Compound  Symmetry  Case  measured  Theory  Result
BaLaSbO5  P212121, no. 19  -  -  DFT-r2SCAN  theoretical energy gap 3.73 eV
cubic Y2O3  Ia-3  interstitial O, in the growth that favours it most  -  r²SCAN with HSE06 band edges  formation energy at the VBM for charge state +1 1.27 eV; formation energy at the VBM for charge state 0 2.05 eV; formation energy at the VBM for charge state -1 4.12 eV; formation energy at the VBM for charge state -2 5.92 eV
La2W3O12 (lanthanum(III) tungstate)  C2/c, no. 15  neutral tungsten-site vacancy, site 4e at 0 0.88 0.25, W-rich  -  DFT-r2SCAN  unrelaxed E_form 18.61 eV; change in total magnetic moment 2 μB
ordered Pd5Mg0.5Zn0.5  C2/m, no. 12  -  -  HISS  V/N 14.9 A^3/atom
Hf5Ge3  P63/mcm, no. 193  -  resistivity = 190 μΩ cm (polycrystal, 293 K, four-probe)  DFT-r2SCAN  intrinsic resistivity at 300 K 37.0 uOhm cm
Sc4PtAu3  Pmmm, no. 47  neutral platinum-site vacancy, 32-atom cell  -  DFT-r2SCAN  average outward displacement of the defect's nearest neighbors -0.001 Å; largest displacement of a host atom 0.220 Å
Sr3PbSeS3  P4/mmm, no. 123  -  -  r²SCAN+rVV10  modulus of rigidity (G) 32 GPa; Young's modulus E 81 GPa
Mg7In2  P-31m  -  -  DFT-r2SCAN  Drude plasma energy ħΩ_p 6.39 eV; v_F,rms 9.78 ×10⁵ m/s; ρλ 12.7 ×10⁻¹⁶ Ω m²; lowest Drude plasma frequency 5.79 eV; Drude plasma energy (maximum over directions) 6.66 eV; ρλ product along the best axis 12.0 ×10⁻¹⁶ Ω m²
AgRuF7  P21/c, no. 14  99Ru Mössbauer spectrum  -  r²SCAN+rVV10  Ru isomer shift δ (vs. Ru metal) 0.06 mm/s; eQV_zz(Ru) -0.26 mm/s; principal component of the electric field gradient at the ruthenium site -3.40 ×10²¹ V/m²; EFG asymmetry parameter η at the Ru site 0.20
Sc4Ni2Zn5  P2/m, no. 10  -  -  DFT-r2SCAN  V/N 16.9 A^3/atom
RbTl4Br2Cl3  Immm, no. 71  -  -  r²SCAN+rVV10 shifted to the HSE06 gap  index of refraction along a at a wavelength of 589 nm 2.11; refractive index at 589 nm for light polarized along b 2.15; c-axis refractive index at 589 nm 2.11
Hg2Zn4S5Se  R3m  +2% biaxial strain in the (0001) plane  -  Stillinger-Weber (force field)  E_strained − E_unstrained 7.122 meV/atom; direction-averaged in-plane stress σ_ip (positive for tension) 2.593 GPa